Simulation summary

| compound | space group | experiment | functional | remark | result |
|---|---|---|---|---|---|
| hexagonal intermetallic CaAgIn | P-62m | - | r2SCAN | - | energy above hull 19 meV/atom; cohesive energy 2.89 eV/atom; states at Fermi level 0.53 per eV per atom; unenhanced Sommerfeld coefficient 3.75 mJ/(mol K²); density 5.96 g/cm³ |
| tetragonal SrCu2As2 (strontium copper arsenide) | I4/mmm | Sommerfeld coefficient = 2.2 mJ/(mol K²) (below 3.5 K, by relaxation calorimetry, on a single crystal) | r2SCAN | - | energy above hull 11 meV/atom; cohesive energy 3.66 eV/atom; states at Fermi level 0.35 per eV per atom; unenhanced Sommerfeld coefficient 4.10 mJ/(mol K²); density 6.38 g/cm³ |
| Mn5Co3 | Cmmm | - | r2SCAN | - | energy above hull 53 meV/atom; cohesive energy 3.95 eV/atom; states at Fermi level 0.25 per eV per atom; unenhanced Sommerfeld coefficient 4.72 mJ/(mol K²); density 7.66 g/cm³ |
| tetragonal intermetallic Hf2Au3 | I4/mmm | - | r2SCAN | - | energy above hull 63 meV/atom; cohesive energy 5.14 eV/atom; states at Fermi level 0.66 per eV per atom; unenhanced Sommerfeld coefficient 7.70 mJ/(mol K²); density 16.72 g/cm³; formation energy with spin-orbit coupling -0.574 eV/atom |
| rock-salt ScSb | - | cohesive energy = 774 kJ/mol (heats of formation), formation enthalpy = -224 kJ/mol, or -1.161 eV/atom (298 K, direct synthesis calorimetry) | r2SCAN+rVV10 | - | energy above hull 0.0 meV/atom; cohesive energy 4.64 eV/atom; states at Fermi level 0.15 per eV per atom; unenhanced Sommerfeld coefficient 0.68 mJ/(mol K²); density 5.50 g/cm³; formation energy with spin-orbit coupling -1.132 eV/atom |
| tetragonal Sc2Sb (scandium antimonide) | I4/mmm | - | r2SCAN | - | energy above hull 33 meV/atom; cohesive energy 4.40 eV/atom; states at Fermi level 0.87 per eV per atom; unenhanced Sommerfeld coefficient 6.15 mJ/(mol K²); density 5.00 g/cm³; formation energy with spin-orbit coupling -0.865 eV/atom |
| cubic Ta4Ru2N (tantalum ruthenium nitride) | Fd-3m | - | r2SCAN | - | energy above hull 40 meV/atom; cohesive energy 7.68 eV/atom; states at Fermi level 0.28 per eV per atom; unenhanced Sommerfeld coefficient 4.55 mJ/(mol K²); density 15 g/cm³; formation energy with spin-orbit coupling -0.660 eV/atom |
| orthorhombic intermetallic Ti6Ru5Rh | Immm | - | r2SCAN | - | energy above hull 3 meV/atom; cohesive energy 6.25 eV/atom; states at Fermi level 0.34 per eV per atom; unenhanced Sommerfeld coefficient 9.7 mJ/(mol K²); density 8.59 g/cm³ |
| TaPd3Au4 | C2/m | - | r2SCAN | - | energy above hull 76 meV/atom; cohesive energy 4.42 eV/atom; states at Fermi level 0.47 per eV per atom; unenhanced Sommerfeld coefficient 8.88 mJ/(mol K²); density 16.38 g/cm³; formation energy with spin-orbit coupling -0.193 eV/atom |
| monoclinic intermetallic Mo2Pd3Pt4 | C2/m | - | r2SCAN | - | energy above hull 27 meV/atom; cohesive energy 5.38 eV/atom; states at Fermi level 0.57 per eV per atom; unenhanced Sommerfeld coefficient 12.06 mJ/(mol K²); density 15.89 g/cm³; formation energy with spin-orbit coupling -0.228 eV/atom |
| orthorhombic intermetallic ErAu3 | Pmmn | - | r2SCAN | 4f levels left out | energy above hull 0.0 meV/atom; states at Fermi level 0.32 per eV per atom; unenhanced Sommerfeld coefficient 2.96 mJ/(mol K²); density 16.29 g/cm³; formation energy with spin-orbit coupling -0.785 eV/atom |
| ZrTiCo | Imma | - | r2SCAN | - | energy above hull 62 meV/atom; cohesive energy 5.24 eV/atom; states at Fermi level 0.71 per eV per atom; unenhanced Sommerfeld coefficient 5.01 mJ/(mol K²); density 6.80 g/cm³ |
| cubic Fe2TaGe (iron tantalum germanide) | Fm-3m | - | r2SCAN | - | energy above hull 108 meV/atom; cohesive energy 5.40 eV/atom; states at Fermi level 0.26 per eV per atom; unenhanced Sommerfeld coefficient 2.48 mJ/(mol K²); density 11.64 g/cm³; formation energy with spin-orbit coupling -0.106 eV/atom |
| rhombohedral intermetallic Sc2Cu5Zn12 | R-3m | - | r2SCAN | - | energy above hull 3 meV/atom; cohesive energy 2.60 eV/atom; states at Fermi level 0.38 per eV per atom; unenhanced Sommerfeld coefficient 16.9 mJ/(mol K²); density 7.33 g/cm³ |
| rhombohedral K2PaU3O12 (potassium protactinium uranium oxide) | R-3m | - | r2SCAN | - | energy above hull 83 meV/atom; cohesive energy 6.49 eV/atom; states at Fermi level 0.61 per eV per atom; unenhanced Sommerfeld coefficient 25.9 mJ/(mol K²); density 5.67 g/cm³; formation energy with spin-orbit coupling -3.281 eV/atom |
| Rh4PdAl5 | P4/mmm | - | r2SCAN | - | energy above hull 19 meV/atom; cohesive energy 5.48 eV/atom; states at Fermi level 0.23 per eV per atom; unenhanced Sommerfeld coefficient 5.5 mJ/(mol K²); density 8.07 g/cm³ |